[measured] MgCe (CsCl type, Pm-3m, 2 atoms per cell, X-ray diffraction): unit cell volume = 59.23 Å³
[measured] HoNiO3 (Pnma, Z = 4, diffraction): unit cell volume = 212 Å³
[measured] Dy2Ge2O7 (Er2Ge2O7 type, P41212, 44 atoms per cell, X-ray powder diffraction): unit cell volume = 579.5 Å³
[measured] Co3SnC12BrO12 (P63, Z = 2, diffraction): unit cell volume = 1064 Å³
[measured] C12H8AgN5O3 (C2, Z = 2, 293 K, diffraction): unit cell volume = 664.4 Å³
[measured] AgCO2 (P21/c, 16 atoms per cell, 300 K, diffraction): unit cell volume = 199.1 Å³
[measured] Cr5Si3 (hexagonal, P63/mcm, 16 atoms per cell, stabilized by carbon, nitrogen or oxygen): unit cell volume = 198.9 Å³
[measured] CaCO3 (P65, 90 atoms per cell, diffraction): unit cell volume = 1113 Å³
[measured] MnH2Cl2O (Pnma, 24 atoms per cell, 298 K, diffraction): unit cell volume = 384.3 Å³
[measured] SrTmCuS3 (KZrCuS3 type, orthorhombic, Cmcm, 24 atoms per cell, single crystal, 300 K, Cmcm setting, single-crystal XRD): unit cell volume = 510.5 Å³
[measured] Mo6Te8 (R-3, hexagonal axes, 42 atoms per cell): unit cell volume = 1050 Å³
[measured] C4H5NO (P-1, 44 atoms per cell, 100 K, diffraction): unit cell volume = 419.9 Å³
[measured] C (hexagonal graphite, P63/mmc, 4 atoms per cell, x-ray diffraction): unit cell volume = 35.26 Å³
[measured] CrO2 (P42/mnm, Z = 2, quoted from Porta et al.): unit cell volume = 56.86 Å³
[measured] KOs2O6 (cubic beta-pyrochlore, Fd-3m, 72 atoms per cell, X-ray diffraction): unit cell volume = 1031 Å³
[measured] C14H18N4O2S2Si (C2, Z = 2, 173 K, diffraction): unit cell volume = 878.7 Å³
[measured] C6H7Cl4NSb (P-1, 38 atoms per cell, diffraction): unit cell volume = 565.2 Å³
[measured] LiInTe2 (tetragonal, I-42d, Z = 4): unit cell volume = 514.5 Å³
[measured] FeTi (CsCl type, Pm-3m, 2 atoms per cell, about 50 at% Fe): unit cell volume = 26.41 Å³
[measured] Cs3TbF6 (Fm-3m, 40 atoms per cell, diffraction): unit cell volume = 941.2 Å³
[measured] Er (P63/mmc, 2 atoms per cell): unit cell volume = 61.34 Å³
[measured] CsF (Fm-3m, Z = 4, 293 K): unit cell volume = 218.2 Å³
[measured] Ti3P (Ti3P type (tP32), P42/n, Z = 8): unit cell volume = 494.6 Å³
[measured] Hg2Os2O7 (cubic pyrochlore, Fd-3m, Z = 8, 300 K, powder XRD on crushed crystal): unit cell volume = 1075 Å³
[measured] NpH2 (cubic, Fm-3m, Z = 4, 300 K): unit cell volume = 152.9 Å³
[measured] Th2Co7 (P63/mmc, Z = 4, diffraction): unit cell volume = 539.5 Å³
[measured] MgY (CsCl type, Pm-3m, Z = 1, 298 K): unit cell volume = 54.44 Å³
[measured] ZnSe (F-43m, Z = 4, 298 K): unit cell volume = 182.3 Å³
[measured] MoP3O9 (Cc, 156 atoms per cell, diffraction): unit cell volume = 2010 Å³
[measured] H2C2O (P212121, 60 atoms per cell, 105 K, diffraction): unit cell volume = 556.4 Å³
[measured] CeAs (NaCl structure, Fm-3m, 8 atoms per cell): unit cell volume = 225.4 Å³
[measured] Th3Ga2 (P4/mbm, 10 atoms per cell, diffraction): unit cell volume = 270.3 Å³